First-principles data

formula; symmetry; lab value; theory; remark; ΔHf [eV atom⁻¹]
TlAg2SnBr8; P-1; -; r2SCAN+rVV10; -; -0.60
Na2CdSnS4; C2; -; revPBE; -; -0.79
In2NY6; Fm-3m; -; DFT-r2SCAN; -; -0.76
AsBiO6Sr; P312; -; DFT-HSE06; doubtful: it includes the strain energy of another functional's geometry; -1.54
AuCu2Se4V; P-42m; -; mBEEF; -; -0.45
SmRh2; Fd-3m; formation enthalpy -197 kJ/mol (by direct synthesis calorimetry); vdW-DF3-opt2; -; -0.71
HgVCl3; P-1; -; r2SCAN+U+rVV10; -; -1.16
Hf2Pd9Sb; P4/mmm; -; DFT-r2SCAN; -; -0.71
C28H20N2; P-1; -; r2SCAN+rVV10; -; 0.05
In6Y5Zr; C2/m; -; DFT-r2SCAN; -; -0.56
C15 TaV2; Fd-3m; -; DFT (LDA); -; -0.10
AuNi2Pt; P4/mmm; -; DFT-r2SCAN; -; 0.00
Ag2MgSe4Ti; I-4; -; PET-OMat-S (machine-learned potential); -; -0.72
Al6Zr; Fm-3m; -; PET-MAD-S 1.6 (machine-learned potential); -; -0.21
C18H10F6; P-1; -; r2SCAN+rVV10; -; -0.34
CaLa2MnO6; R-3; -; r2SCAN+U; -; -3.19
BrNpSe; Pmmn; -; r2SCAN+rVV10; -; -1.85
Cs3Na2HgF9; P-3m1; -; DFT-r2SCAN; -; -2.37
HfPtSe6Ti; P3m1; -; HSE06+D3(BJ); -; -1.07
Ba4NbO9Ta; P3c1; -; WC; doubtful: it includes the strain energy of another functional's geometry; -3.11
Ba23HgMo8O48; P-1; -; r2SCANh; -; -2.72
BaCu4Pt2; I4/mmm; -; DFT-PBEsol; -; -0.16
phenacite-type zinc germanate; -; -; DFT-r2SCAN; -; -1.72
CGeMnSc2; P4/mmm; -; DFT-r2SCAN; -; -0.68